Calculated properties

LaAl8 in I4/mmm by r2SCAN meta-GGA → average QTAIM atomic volume of La 22.6 Å³, average QTAIM atomic volume of Al 18.4 Å³
tetragonal FeNi4 in I4/m, (001) surface by r2SCAN meta-GGA → E_vac − E_F 4.77 eV; vs experiment: FeNi4 (Fm-3m): work function 5 eV
orthorhombic SmBS3 in Pna2_1, 300 K by r2SCAN meta-GGA → ω at 50% κ_ph accumulation (100 nm grains) 43 cm⁻¹, ω at 90% κ_ph accumulation (100 nm grains) 106 cm⁻¹
rhombohedral Rb2SrTaO3F3 in R3m by r2SCAN meta-GGA → net magnetic moment μ 0.00 μB/atom
Na2Al(OH)4Cl in P4/nmm by r2SCAN meta-GGA → vibrational Helmholtz free energy at 50 K 142 meV/atom, vibrational Helmholtz free energy at 100 K 141 meV/atom, vibrational Helmholtz free energy at 200 K 131 meV/atom, vibrational Helmholtz free energy at 298 K 116 meV/atom, vibrational Helmholtz free energy at 600 K 37 meV/atom, vibrational Helmholtz free energy at 1000 K -114 meV/atom
rhombohedral La7SbBr12 in R-3, Mössbauer signal from 121Sb nuclei by r2SCAN+rVV10 → Sb IS vs. InSb 1.21 mm/s, e²qQ for Sb -0.49 mm/s, V_zz(Sb) 1.11 ×10²¹ V/m², EFG asymmetry parameter η at the Sb site 0.00
orthorhombic W3PdB3 in Cmcm by r2SCAN meta-GGA → Im ε_inter at ħω = 0.5 eV 40, Im ε_inter at ħω = 0.75 eV 48, Im ε_inter at ħω = 1 eV 47, Im ε_inter at ħω = 1.25 eV 33, Im ε_inter at ħω = 1.5 eV 31, Im ε_inter at ħω = 2 eV 25
4H-SiC in P63mc, P on Si's site next to interstitial F by HSE06 hybrid DFT → association energy (p-type limit, E_F = E_v, energy released on pairing) -0.40 eV, association energy (E_F = E_v + E_g/2, energy released on pairing) 0.37 eV, association energy (n-type limit, E_F = E_c, energy released on pairing) 0.37 eV, association energy (neutral defects, energy released on pairing) 3.51 eV
MnP-type PdSn by r2SCAN meta-GGA → atomic volume 19.5 Å³/atom; vs experiment: volume 18.74 Å³/atom (diffraction)
TaCo2Al in Fm-3m, -2.25% biaxial strain in the (001) plane, other dimensions held by HSE06 hybrid DFT → lowest zone-center optical phonon frequency (negative if imaginary) 213.0 cm⁻¹
orthorhombic SnBi3Sb4 in Amm2 by r2SCAN+rVV10 → abs. cross section per particle volume (small sphere in water, 400–700 nm) 6.4 μm²/μm³, abs. cross section per particle volume (small sphere in water, 700–1350 nm) 1.7 μm²/μm³
α-uranyl hydroxide, electron transport by HSE06 with spin–orbit coupling (remark: The electrons are so heavy that they may hop rather than move in bands, which the calculation assumes) → maximum power factor divided by relaxation time at 300 K 10 ×10¹⁰ W/(m K² s), maximum power factor divided by relaxation time at 600 K 14 ×10¹⁰ W/(m K² s), maximum power factor divided by relaxation time at 900 K 13 ×10¹⁰ W/(m K² s)
melt-quenched amorphous Ge17Se38Te45 by r2SCAN with HSE06's shift (remark: a learned potential made the glass; this method failed a lab check: Tauc gap, between like materials) → calculated Tauc band gap 0.882 eV
rhombohedral Rb4KCuSb2 in R-3m by r2SCAN+rVV10 → formation energy per atom -0.45 eV/atom
tetragonal Na2HgO2(110)/cubic GaAs(110) by r2SCAN+rVV10 → ideal work of separation (W_sep) 0.62 J m⁻², smallest cross-interface atomic separation 1.92 Å, interface dipole -2.25 eV
tetragonal Co5CuGa4 in P4/mmm by r2SCAN meta-GGA → elastic modulus c11 232 GPa, elastic modulus c12 154 GPa, elastic modulus c13 141 GPa, elastic modulus c33 228 GPa, elastic modulus c44 119 GPa, elastic modulus c66 121 GPa